Simulation summary

## rhombohedral AlBN2 (R3m), P = 20 GPa
r2SCAN meta-GGA results
minimum optical phonon frequency ω_min at the Γ point (imaginary modes negative): 154.3 1/cm
lattice thermal conductivity at room temperature, averaged over x, y and z: 99.57 W m⁻¹ K⁻¹
300 K lattice thermal conductivity (LTC) transverse to the c axis: 115.6 W m⁻¹ K⁻¹
direction-averaged lattice contribution to the thermal conductivity at room temperature with every element isotopically pure: 102.6 W m⁻¹ K⁻¹

## monoclinic Co2LiN3Sr2 (C2/c)
r2SCAN shifted to the HSE06 gap results
refractive index n (λ → ∞): 2.80
high-frequency relative permittivity: 7.82
RI at 589 nm: 3.69
optical birefringence (λ → ∞): 0.779
birefringence (λ = 589 nm): 1.417
energy at which direct absorption first reaches 1 per micrometre: 2.03 eV

## tetragonal DyPt2Si2(103) (I4/mmm)
r2SCAN meta-GGA results
γ_surf: 1.23 J/m^2

## orthorhombic Nb2SnTi (Ama2)
r2SCAN meta-GGA results
DOS at the Fermi level (SOC included): 1.27 per eV per atom

## trigonal Mg7Zr2 (P-31m)
r2SCAN meta-GGA results
CIE 1976 lightness: 86
redness (a*): 1
colour coordinate b*: -4
C* value in CIELAB color space: 4

## hexagonal Laves phase Os2Sc(10-12)
the study of adsorption in BEEF-vdW (on RPBE's structures) results
standard deviation of the oxygen adsorption energy over the BEEF-vdW ensemble: 0.25 eV
standard deviation of the nitrogen adsorption energy over the BEEF-vdW ensemble: 0.17 eV
spread of the difference between the N* and O* binding energies across the BEEF-vdW ensemble: 0.34 eV

## TaO2(100) (P42/mnm) deposited on Si2N2O(010) (Cmc21), fit 4
r2SCAN+rVV10 results
remark: this method failed a lab check: work of separation
work of separation per unit area: 2.13 J/m^2

## K3YU2Te6 (C2/m)
r2SCAN+rVV10 results
ΔE_f: -1.39 eV per atom

## GaAs(110) (F-43m) covered by BeS(110) (F-43m)
r2SCAN+rVV10 with HSE06 band edges results
valence band offset ΔE_v (positive if lower in the substrate): -2.03 eV
conduction band offset ΔE_c (positive if lower in the substrate): 0.741 eV

## monoclinic AsCsTl (C2/m)
r2SCAN+rVV10 results
average electron effective mass: 0.24 mₑ

## monoclinic Hf2N7TiZr4 (Cm), neutral N monovacancy (V_N) (site 6 of 7), cell size N_atoms = 42
r2SCAN meta-GGA results
mean radial shift ⟨Δr⟩ of the defect's first neighbours (negative if inward): 0.034 Å
maximum displacement of a host atom from its unrelaxed position: 0.052 Å

## rhombohedral GePt (R-3m)
AM05 results
ΔE_f: -0.40 eV per atom
measured: GePt (Pnma): formation enthalpy -0.47 eV per atom (by direct synthesis calorimetry)

## La4Pt5Au2 (P2/m)
r2SCAN meta-GGA results
ρλ product along the least favorable axis: 27.8 ×10⁻¹⁶ Ω m²

## Mg3HgTe4 (P-43m), electrons
HSE06 + spin-orbit coupling results
Seebeck coefficient at room temperature and a carrier concentration of 1e+18 cm⁻³: -286 μV K⁻¹
Seebeck coefficient at room temperature and a carrier concentration of 1e+19 cm⁻³: -133 μV K⁻¹
Seebeck coefficient at room temperature and a carrier concentration of 1e+20 cm⁻³: -42 μV K⁻¹

## SrCu2SnSe4 (Ama2), (011) surface
r2SCAN meta-GGA results
remark: may be polar
γ_surf: 0.42 J/m^2

## AlCCr2 MAX phase, double counting: fixed, bands: r2scan, kelvin: 600
r2SCAN+DMFT at 600 K with a fixed double counting results
minimum of the magnetic-ion character at the VBM and at the CBM (DMFT, 0 if gapless or if the gap is set by a wide band): 0.00 %

## rhombohedral GaTe (R3m)
HSE06 + spin-orbit coupling results
intrinsic S_aa(600 K): -453 μV K⁻¹
intrinsic S_aa(900 K): -355 μV K⁻¹
intrinsic Seebeck coefficient along the c axis at 600 K: 334 μV K⁻¹
intrinsic Seebeck coefficient along the c axis at 900 K: 240 μV K⁻¹

## cubic MoRu2Zn (Fm-3m)
r2SCAN meta-GGA results
plasma frequency: 3.09 eV
root mean square (RMS) electron velocity on the Fermi surface: 5.10 ×10⁵ m/s
electrical resistivity times electron MFP: 26.8 ×10⁻¹⁶ Ω m²

## Ba3Rh7B2 (R-3m)
r2SCAN meta-GGA results
N_5d(E_F) of Ba in states/(eV·Ba atom): 0.24
N_4d(E_F) of Rh in states/(eV·Rh atom): 0.63
N_2p(E_F) of B in states/(eV·B atom): 0.18

## trigonal Ca3O9PbSn2 (P-3m1)
GGA-PBEsol results
computed minimum vertical band gap: 0.570 eV

## rhombohedral As2BaO11Ta2 (R-3m)
r2SCAN meta-GGA results
minimum optical phonon frequency ω_min at the Γ point (imaginary modes negative): -82.47 1/cm
⟨ε_∞⟩: 3.595
static refractive index n(0) averaged over directions: 1.896
extraordinary minus ordinary refractive index: -0.083

## tetragonal CFe2RuZn (P4/mmm)
MACE-MPA-0 (machine-learned potential) results
V/N: 11.7 Å³/atom

## La3CuSnSe7 (P63), at 300 K
r2SCAN+rVV10 results
median phonon MFP for thermal transport: 44 nm
median group velocity v_g of the heat carriers: 2.0 km/s
median lifetime of heat-carrying phonons: 19 ps

## orthorhombic Cu5Zn3 (Cmmm)
r2SCAN meta-GGA results
CIE 1976 lightness: 89
redness (a*): 10
colour coordinate b*: 26
C* value in CIELAB color space: 28

## orthorhombic CsF6IrNi (Imma)
r2SCAN+U results
electron effective mass along [010]: 0.97 mₑ

## ErAgW2O8 (C2/m)
HSE06 hybrid DFT results
high-frequency relative permittivity: 4.22
refractive index n: 2.05
optical birefringence: 0.098
sub-gap reflectivity R: 0.119
electronic polarizability α_e: 18.5 Å³ per formula unit

## triclinic C11H19NO (P-1)
r2SCAN+rVV10 results
carbon 2p occupation number per atom: 2.9
centroid of the occupied C 2p PDOS (E_VBM = 0): -5.01 eV
hydrogen 1s occupation number per atom: 0.6
centroid of the occupied H 1s PDOS (E_VBM = 0): -5.12 eV
oxygen 2p occupation number per atom: 4.7
centroid of the occupied O 2p PDOS (E_VBM = 0): -3.04 eV

## WPt (Amm2)
HSE06 hybrid DFT results
V/N: 15.2 Å³/atom

## NbSeS (P-3m1), P-3m1 order with 38% unlike pairs
MS0 results
remark: doubtful: it includes the strain energy of another functional's geometry
ΔE_f: -0.90 eV per atom

## orthorhombic GdNi (Cmcm)
B3LYP results
magnetic moment per atom: 3.65 Bohr magnetons per atom
measured: saturation moment per atom 3.7 μB (bulk magnetization)

## junction between SrGeO3 and Sr0.5Pb0.5GeO3, strained to Sr0.5Pb0.5GeO3 (001)
a dielectric-dependent hybrid + spin-orbit coupling results
valence band offset ΔE_v (positive if lower in the second layer): -0.841 eV
computed E_g(first layer): 2.461 eV
computed E_g(second layer): 1.280 eV

## tetragonal HfNbSi (P4/nmm)
r2SCAN meta-GGA results
unscreened plasma energy of the conduction electrons: 4.43 eV
smallest principal value of unscreened ħω_p: 3.26 eV
lowest-energy plasmon: 18.34 eV
total solar absorptance of an opaque surface: 43 %
T_vis of a 10 nm film: 23 %
spectral extent of optical hyperbolicity: 0.00 eV